Within r2SCAN+rVV10, the hexagonal Re (0001)/hexagonal Co (0001) interface is found to have a W_sep of 4.86 J/m2, a shortest interatomic distance across the interface of 2.44 Å and a Φ(Re) − Φ(Co) of -0.225 eV.
Within DFT (r2SCAN), Na2Mg2FeH8 [No. 55] (remark: without LO-TO splitting) is found to have a highest phonon wavenumber at q = 0 (without LO–TO splitting) of 1841 cm^-1.
Nb4Ge2CN [No. 164] was studied in DFT (r2SCAN), where its reflectivity at 450 nm equals 53 %, its reflectivity at 550 nm equals 53 %, its reflectivity at 633 nm equals 60 % and its reflectivity at 650 nm equals 62 %.
MnNi2PdN [No. 123] was studied in DFT (r2SCAN), where its ΔEf equals -0.26 eV atom⁻¹.
Within r2SCAN shifted to the HSE06 gap, magnesium monoxide (MgO) is found to have a threshold energy for direct absorption of 10 per micrometer of 7.06 eV, an α_direct at λ = 589 nm of 0.00 per μm and a limiting efficiency of a 0.5-micrometre-thick solar cell based on the direct absorption spectrum of 0.0 %.
Within r2SCAN+rVV10 with HSE06 band edges, a Ge-for-P substitution (Ge(P)) in In4AsP3 [No. 215] is found to have a number of unpaired spins in charge state 0 of 1 and a number of unpaired spins in charge state -1 of 0.00.
A random solid solution of Pt2Al1.5In1.5 [No. 164] was studied in DFT (r2SCAN), where its ΔEf equals -0.79 eV atom⁻¹.
A Fe-for-Ni substitution (Fe(Ni)) in La2NiPtO6 [No. 12] (1 in 4) was studied in DD-RSH-CAM (remark: not the ground state), where its calculated maximum gap around the Fermi energy equals 2.685 eV, its calculated occupied-unoccupied gap equals 0.000 eV, its total spin magnetic moment of the cell equals 10 μ_B and its highest spin moment of any atom equals 4.133 μ_B.
Within DFT (r2SCAN), zinc molybdenum oxide (ZnMoO4) [No. 88] (at 8 GPa) is found to have a minimum optical phonon frequency ω_min at the Γ point (imaginary modes negative) of -35.32 cm^-1.
Y3Ir2In4 [No. 174] was studied in DFT (r2SCAN), where its ε1 at 633 nm equals 7.6 and its Im(ε) at 633 nm equals 24.
Tl4PbTe3 [No. 140] was studied in BEEF-vdW, where its calculated direct band gap equals 0.33 eV. In experiments on Tl4PbTe3 (I4/mcm), the band gap is 0.19 eV (tetragonal, single crystal, ellipsometry / UV-vis diffuse reflectance).
Within DFT (r2SCAN), Hg4SiGe3Te4 [No. 156] (-1.5% biaxial strain in the (0001) plane) is found to have a minimum optical phonon frequency ω_min at the Γ point (imaginary modes negative) of 35.40 cm^-1.